At the DFT-PBEsol level, Nb2TaTiN4 (P4mm) shows a lowest optical phonon at the zone centre (negative if imaginary) of 93.44 cm⁻¹.
According to MACE-MPA-0 (machine-learned potential), LaAl6 (Pm-3m) has a lowest optical phonon at the zone centre (negative if imaginary) of -139.8 cm⁻¹.
At the DFT (LDA) level, In2PtLi (Fm-3m) shows a lowest optical phonon at the zone centre (negative if imaginary) of 117.6 cm⁻¹.
According to MACE-MPA-0 (machine-learned potential), Fe3Sn (Fm-3m) has a lowest optical phonon at the zone centre (negative if imaginary) of 166.4 cm⁻¹.
At the PET-MAD-S 1.6 (machine-learned potential) level, AlB2N2P (I-4m2) shows a lowest optical phonon at the zone centre (negative if imaginary) of 290.1 cm⁻¹.
According to PET-MAD-S 1.6 (machine-learned potential), Al2CuRh (P3m1) has a lowest optical phonon at the zone centre (negative if imaginary) of 99.15 cm⁻¹.
At the PET-MAD-S 1.6 (machine-learned potential) level, AlGaNAs (P3m1) shows a lowest optical phonon at the zone centre (negative if imaginary) of 128.4 cm⁻¹.
According to DFT-PBEsol, RuCuNi (P3m1) has a lowest optical phonon at the zone centre (negative if imaginary) of 114.9 cm⁻¹, a resistivity from phonons at 300 K (in the basal plane) of 12.44 μΩ cm, a resistivity from phonons at 300 K (along c) of 15.64 μΩ cm, an electron-phonon coupling constant λ of 0.368 and an electrons' mean free path at 300 K of 5.476 nm.
According to DFT (LDA), Al2TaW (P4/mmm) (in the TiTaAl2 lattice) has a lowest optical phonon at the zone centre (negative if imaginary) of 77.64 cm⁻¹.
According to DFT-PBEsol, AuGaO2 (R-3m) has a lowest optical phonon at the zone centre (negative if imaginary) of 97.32 cm⁻¹.
At the DFT-PBEsol level, AlB2-type scandium diboride (P6/mmm) shows a lowest optical phonon at the zone centre (negative if imaginary) of 426.2 cm⁻¹, a resistivity from phonons at 300 K (in the basal plane) of 7.469 μΩ cm, a resistivity from phonons at 300 K (along c) of 8.680 μΩ cm, an electron-phonon coupling constant λ of 0.302 and an electrons' mean free path at 300 K of 13.79 nm. In the lab, it shows a resistivity of 15 μΩ cm (295 K) and a resistivity of 55 μΩ cm.
At the DFT-PBEsol level, antifluorite Li2Te (Fm-3m) shows a lowest optical phonon at the zone centre (negative if imaginary) of 258.5 cm⁻¹.
At the DFT-PBEsol level, ZnSiN2 (zinc silicon nitride) (P3m1) (at 1.5 gigapascals) shows a lowest optical phonon at the zone centre (negative if imaginary) of 161.3 cm⁻¹, a mean lattice thermal conductivity at 300 K of 66.65 W/(m K), a lattice thermal conductivity across the c axis at 300 K of 73.36 W/(m K), a lattice thermal conductivity along the c axis at 300 K of 53.24 W/(m K) and a mean lattice thermal conductivity at 300 K with a single isotope of each element of 77.64 W/(m K).
According to DFT-PBEsol, hexagonal Na3Sb (P63/mmc) (+1% biaxial strain in the (0001) plane) has a lowest optical phonon at the zone centre (negative if imaginary) of 45.91 cm⁻¹.
At the DFT-PBEsol level, Al4PAsSb2 (I-42m) shows a lowest optical phonon at the zone centre (negative if imaginary) of 80.10 cm⁻¹, a mean lattice thermal conductivity at 300 K of 28.41 W/(m K), a lattice thermal conductivity across the c axis at 300 K of 30.85 W/(m K), a lattice thermal conductivity along the c axis at 300 K of 23.52 W/(m K) and a mean lattice thermal conductivity at 300 K with a single isotope of each element of 28.96 W/(m K).
According to DFT-PBEsol, GaAl2P2N (Cm) has a lowest optical phonon at the zone centre (negative if imaginary) of 116.5 cm⁻¹, a mean lattice thermal conductivity at 300 K of 32.23 W/(m K) and a mean lattice thermal conductivity at 300 K with a single isotope of each element of 32.92 W/(m K).